First-principles data

- Co3RuY2 (space group R-3m), using the Sc2RuCo3 cell parameters: MACE-MPA-0 (machine-learned potential) (remark: without LO-TO splitting) highest-frequency Γ mode without LO–TO splitting 304 cm-1
- UPbBa2O6 (space group Fm-3m): r²SCAN (remark: has imaginary modes; without LO-TO splitting) highest-frequency Γ mode without LO–TO splitting 727 cm-1
- indium monosulfide (InS) (space group I4/mmm): r²SCAN (remark: has imaginary modes; without LO-TO splitting) highest-frequency Γ mode without LO–TO splitting 301 cm-1; vs experimental value: InS (Pnnm): highest zone-centre phonon = 317.6 cm⁻¹ (single crystal, 300 K, Raman scattering)
- Ru2Nb (space group I4/mmm): PET-OMat-S (machine-learned potential) (remark: without LO-TO splitting) highest-frequency Γ mode without LO–TO splitting 238 cm-1
- ScPt2Si (space group Cmcm): r²SCAN (remark: without LO-TO splitting) highest-frequency Γ mode without LO–TO splitting 403 cm-1
- Pd4Mo (space group I4/m), under biaxial strain of +3% in the (001) plane, other dimensions fixed: r²SCAN (remark: without LO-TO splitting) highest-frequency Γ mode without LO–TO splitting 188 cm-1
- VBa3O5 (space group I4/mcm): r²SCAN+U (remark: has imaginary modes; without LO-TO splitting) highest-frequency Γ mode without LO–TO splitting 767 cm-1
- PtV3Hf2 (space group R-3m), uniaxial [0001] strain of +1.5%, laterally clamped: PET-OMAD-S (machine-learned potential) (remark: without LO-TO splitting) highest-frequency Γ mode without LO–TO splitting 301 cm-1